DFT results

rev-vdW-DF2 gives BaCa2Zn2CdIn [R3m] (SL with (m, n) = (1, 1)) (remark: doubtful: it includes the strain energy of another functional's geometry) a formation enthalpy of -0.30 eV atom⁻¹.
r²SCAN gives NiMnTe6 [R-3] a magnitude of the Mn spin magnetic moment with spin-orbit coupling of 3.71 μB.
r2SCAN+rVV10 predicts that PtS2 [P63mc] (at 300 K) has a 50% thermal conductivity accumulation frequency of 82 cm^-1 and a 90% thermal conductivity accumulation frequency of 126 cm^-1.
r²SCAN gives PaU2PuAs4 [P2/m] a Pa atomic magnetic moment μ(Pa) of 0.82 μB and a Pu atomic magnetic moment μ(Pu) of 4.92 μB.
r2SCAN with HSE06 band edges gives the AlGaN2(10-10)/Sc3In interface (remark: this method failed its lab check) an n-type Schottky barrier of 2.02 eV and a p-type Schottky barrier of 2.16 eV.
DD-RSH-CAM predicts that O on S's site in Sm2Ti2O5S2 [I4/mmm] (remark: 4f levels left out) has an E(1+/0) - E_VBM of 0.25 eV and a donor ionization energy (1+/0) of 2.44 eV.
r2SCAN shifted to the HSE06 gap gives TlSH [Cmcm] a n(0) of 2.49, an electronic contribution to the dielectric constant of 6.20, a real refractive index (589 nm) of 2.79, a birefringence in the long-wavelength limit of 0.348, a double refraction for 589 nm light of 0.647 and a photon energy hν at the 1 per micron onset of direct absorption of 1.92 eV.
As measured, LiCoO2 (R-3m) has a formation enthalpy of -678.1 kJ/mol (powder, 298 K, high-temperature oxide melt drop solution calorimetry). PBE predicts that layered LiCoO2 [R-3m] has a formation enthalpy of -1.48 eV atom⁻¹.
r²SCAN predicts that Ag2VF7 [C2/c] has a distance to the convex hull of 56 meV/atom, an atomisation energy per atom of 3.88 eV atom⁻¹ and a mass density of 4.76 g/cm³.
r²SCAN gives In3(PO4)2 [I-43d] a formation enthalpy of -2.09 eV atom⁻¹.
a hydrogen-like model (on r2SCAN's band mass) predicts that the Ag_i defect in NdTm3S6 [P2_1/m] (remark: a hydrogen-like estimate; 4f levels left out) has a donor CTL below the CB minimum of 0.02 eV.
r²SCAN gives quaternary Heusler VCoRuSi a magnetic polarization J of 0.48 T and a DOS spin polarization at E_F of 99 %.
PBE0 predicts that Si on Hf's site next to Ta on Hf's site in monoclinic HfO2 [P21/c] (remark: some electrons of Si_Hf–Ta_Hf(-2) may be the host's own; some electrons of Si_Hf–Ta_Hf(-3) may be the host's own) has an E(2−/3−) - E_VBM of 5.87 eV.
PBEsol gives MnRhAs [P-62m] an intrinsic resistivity at 300 K of 160.0 μΩ·cm.
r2SCAN+rVV10 gives a (010)-oriented surface of Rb16K15InO8Cl16 [Cm] a surface IP of 2.74 eV.
AM05 predicts that YTaN2O [Pmc2_1] (remark: doubtful: it includes the strain energy of another functional's geometry) has a formation enthalpy of -2.13 eV atom⁻¹.
HSE06 predicts that LiVIrAl [F-43m] has a calculated band-gap energy of 0.74 eV.
r²SCAN predicts that Ag12Zn3Al [P4/mmm] has a real part of the dielectric function at 633 nm of -15 and an ε″(633 nm) of 6.2.
r²SCAN predicts that Ba2Zn(BO3)2 [R-3m] has an electronic contribution to the dielectric constant of 3.46, an ionic contribution to the dielectric constant of 9.68, a refractive index (RI) of 1.86, a linear birefringence of 0.124, an optical reflectivity at photon energies below E_g of 0.090 and an electronic polarisability of 14.8 Å³ per formula unit.
r²SCAN gives YTaIr [Imma] an average volume of yttrium atoms by Bader partitioning of 14.9 Å³, an average volume of tantalum atoms by Bader partitioning of 18.7 Å³ and an average volume of iridium atoms by Bader partitioning of 25.7 Å³.
PBEsol predicts that Fe4Pt2Pd5Ni5 [Cm] has a density of electronic states g(E) within roughly 0.4 eV on either side of the Fermi level of 0.941 states/eV per atom, a spin polarization P close to the Fermi level of -56.99 %, a Hill-averaged shear modulus G_H of 92.56 GPa, a Young's modulus (Voigt–Reuss–Hill average) of 243.1 GPa, a largest single-site spin moment (m_max) of 3.180 μB and a Poisson's ratio (Hill) of 0.313.
r²SCAN predicts that PtPd2Zn6 [C2/m] (-1.5% equibiaxial strain in (001)) has a density of electronic states g(E) within roughly 0.2 eV on either side of the Fermi level of 0.247 states/eV per atom, a strain energy per atom of 1.730 meV/atom and a mean in-plane normal stress in the tension-positive convention of -1.299 GPa.
r²SCAN predicts that Rh3PdSn2 [Pmc21] has a CIELAB lightness of 79, a CIELAB a* of 1, a b* value of 4 and a chroma in the CIE L*a*b* colour space of 4.
r²SCAN predicts that ScHfTi [P-6m2] has a formation enthalpy of 0.06 eV atom⁻¹.